DFT-HSE06 gives NbV₂C₂ (space group R3̄m) a volume of 10.9 Å³ per atom. r²SCAN+U gives Cu₂Ti₅O₁₁ (space group P1) a volume of 13.0 Å³ per atom. PET-OMat-S (machine-learned potential) gives stannite Ag₂CdSnSe₄ (+4.5% equibiaxial strain in (110)) a volume of 30.4 Å³ per atom. DFT-PBEsol gives MgZn₂InGaO₆ (space group Pm) (+0.5% equibiaxial strain in (001)) a volume of 12.0 Å³ per atom. r²SCAN+rVV10 gives K5Pd7Sc5Te19 (space group P3m1) a volume of 27.8 Å³ per atom. DFT-r2SCAN gives Hf₂Ni₂Cu₃ (space group C2/m) a volume of 14.0 Å³ per atom. DFT-PBEsol predicts that LaAu₂Cd₂ (space group Fmmm) has a volume of 22.7 Å³ per atom. DFT-r2SCAN gives ZnSnGePAs (space group P1) (+2% biaxial strain in the (001) plane) a volume of 22.6 Å³ per atom. DFT-PBEsol predicts that Co₃Ni (space group Pm3̄m) has a volume of 10.4 Å³ per atom. r²SCAN+rVV10 gives C₄O₂SCl₄ (space group C2/c) a volume of 18.6 Å³ per atom. Measurements on it find a volume of 19.09 Å³/atom (150 K, diffraction). r²SCAN+rVV10 gives cubic HgF₂ a volume of 14.0 Å³ per atom. Measurements on it find a volume of 14.17 Å³/atom (diffraction). PET-MAD-S 1.6 (machine-learned potential) gives epsilon-TaN (space group P6̄2m) a volume of 11.5 Å³ per atom. In experiments on TaN (P-62m), the volume is 11.34 Å³/atom (diffraction).